Calculated properties

Crystal  Symmetry  System  Theory  Remark  Result  experiment
Ba3BN3  P4/mmm  -  HSE  -  calculated bandgap 1.38 eV  -
PbB2GeO6  No. 148  -  B3LYP  -  incompressibility 126 GPa  -
BeCdSn2As4  No. 82  mobile electrons  r2SCAN + spin-orbit coupling  The undoped crystal's own electrons and holes change the coefficient by 10 μV/K or more up to 10¹⁸ per cm³ at 900 K, and the second set's often at heavier doping and lower temperature too. Those values hang on the gap, and on giving electrons and holes the same relaxation time. r2SCAN usually makes a gap too narrow. HSE06 gives these bands a gap of 0.77 eV  highest power factor normalised by the relaxation time at 300 K with a Seebeck coefficient of magnitude no less than 100 microvolts per K 3.2 ×10¹⁰ W/(m K² s); highest power factor normalised by the relaxation time at 600 K with a Seebeck coefficient of magnitude no less than 100 microvolts per K 13 ×10¹⁰ W/(m K² s); highest power factor normalised by the relaxation time at 900 K with a Seebeck coefficient of magnitude no less than 100 microvolts per K 37 ×10¹⁰ W/(m K² s)  -
amorphous O66.67Ti33.33  -  interstitial zinc atom (Zn_i), mean over sites  r²SCAN  the same calculation in HSE06 failed its lab check; a learned potential made the glass  (+/2+) double donor level above the valence band 2.73 eV; (0/+) donor level above the valence band 2.96 eV  -
HfNbN2  No. 227  -  GGA-PBEsol  -  net magnetic moment μ 0.00 Bohr magnetons per atom  -
monoclinic LuNbO4 (010) grown on hexagonal CdSe (11-20)  -  -  r2SCAN+rVV10 with HSE06 band edges  -  E_v(LuNbO4) - E_v(CdSe) -2.54 eV; E_c(LuNbO4) - E_c(CdSe) 1.20 eV  -
AgInGeTe4  No. 82  at 300 K  r2SCAN+rVV10  -  a-axis lattice thermal conductivity 2.4 W m-1 K-1; lattice contribution to the b-axis thermal conductivity 2.4 W m-1 K-1; lattice thermal conductivity along [001] 1.9 W m-1 K-1  -
amorphous In70Si30 oxide  -  -  r2SCAN with HSE06's shift  a learned potential made the glass  n (λ = 633 nm) 1.897  -
MgCr2Sb2(PO4)4  No. 2  -  r2SCAN+U  -  site-projected magnetic moment of Cr 3.09 μ_B  -
yellow-phase CsSnI3  Pnma  -  AM05  -  average volume per atom 45.8 Å^3/atom  volume = 43.59 Å³/atom (300 K, diffraction)
amorphous Ta0.8Ti0.2O2.4 on GaN  -  -  r2SCAN with hybrid band edges  a learned potential made the glass  valence band discontinuity (barrier for holes from GaN into Ta0.8Ti0.2O2.4) 1.222 eV  -
SrMn2SiGe  No. 63  -  GGA-PBEsol  doubtful: it relaxed to a cell whose proportions differ from the given one's by over 8%  incompressibility 79 GPa  -